[MS1] CoSbS [Pca21]: volume = 16.6 Å³/atom; vs observed: CoSbS (Pmn21): volume = 17.15 Å³/atom (diffraction)
[r2SCAN+D4] CaMg2S3 [#71]: volume = 19.2 Å³/atom
[r2SCAN] EuSnF7 [#4]: volume = 15.6 Å³/atom; vs observed: volume = 15.08 Å³/atom (293 K, diffraction)
[r2SCAN] YSc3Zr2 [#63]: volume = 25.6 Å³/atom
[r2SCAN] Mg2RhSn [P63/mmc]: volume = 19.2 Å³/atom
[r2SCAN] Tl2SiSe3 [P-1], -1.6% biaxial strain in the (001) plane: volume = 29.3 Å³/atom
[MACE-MPA-0 (machine-learned potential)] MgSnP2O8 [#12], -0.5% biaxial strain in the (010) plane: volume = 11.9 Å³/atom
[rev-vdW-DF2] Hf2WS2Se4 [P3m1], +2.4% uniaxial strain along [1-100]: volume = 23.3 Å³/atom
[r2SCANh] Cd2OS [#156], at 1 GPa: volume = 20.3 Å³/atom
[r2SCAN+rVV10] Sr8RhZn2 [#12]: volume = 43.2 Å³/atom
[r2SCAN] lanthanum monoantimonide [#109]: volume = 35.6 Å³/atom; vs observed: LaSb (Fm-3m): volume = 34.17 Å³/atom (diffraction)
[LDA] Mg2PbSe3 [#12]: volume = 22.3 Å³/atom
[SCAN] LiAgO2 [#12]: volume = 10.7 Å³/atom
[HSE06] beta-molybdenum monoboride [#63]: volume = 10.1 Å³/atom; vs observed: MoB (I41/amd): volume = 10.23 Å³/atom (diffraction)
[PBEsol] TiNi2Ga [P4/mmm]: volume = 12.6 Å³/atom; vs observed: TiNi2Ga (Fm-3m): volume = 12.71 Å³/atom (diffraction)
[PBEsol] Ca2Pd4SnGeSi2 [#99], 1 + 1 superlattice: volume = 18.6 Å³/atom
[PBEsol] TaVSi [#74]: volume = 14.0 Å³/atom
[r2SCAN] Y4AlN3 [#194]: volume = 17.5 Å³/atom
[r2SCAN+rVV10] Ag3RhHfO5 [#7]: volume = 13.8 Å³/atom
[r2SCAN] AlB2-type tantalum diboride [#191]: volume = 9.1 Å³/atom; vs observed: volume = 8.98 Å³/atom (diffraction)
[r2SCAN] Mn2Fe2NiIrAl2 [P-4m2]: volume = 12.5 Å³/atom
[LDA] Y3Pt2Ni3 [#189]: volume = 17.3 Å³/atom
[PBEsol] Zr2Co2Ag [#71], +0.75% biaxial strain in the (001) plane: volume = 16.1 Å³/atom
[r2SCAN] SrCaCu2P2 [P-3m1]: volume = 19.5 Å³/atom
[r2SCAN] HfNbFe4 [#216]: volume = 14.1 Å³/atom
[PBEsol] K5PdAgO2 [#123]: volume = 28.5 Å³/atom
[r2SCAN+D3(BJ)-ATM] Y5As [#166]: volume = 31.5 Å³/atom
[MACE-MPA-0 (machine-learned potential)] CsTiI3 [#194], +2% biaxial strain in the (10-10) plane: volume = 42.3 Å³/atom
[r2SCAN] Sc6Mn2Zn [#71]: volume = 21.0 Å³/atom
[r2SCAN] SrIn2As2 [#166]: volume = 28.6 Å³/atom
[PBEsol] HgZn4SeTe4 [#8]: volume = 28.1 Å³/atom
[r2SCAN] Y2Ge [#46]: volume = 26.1 Å³/atom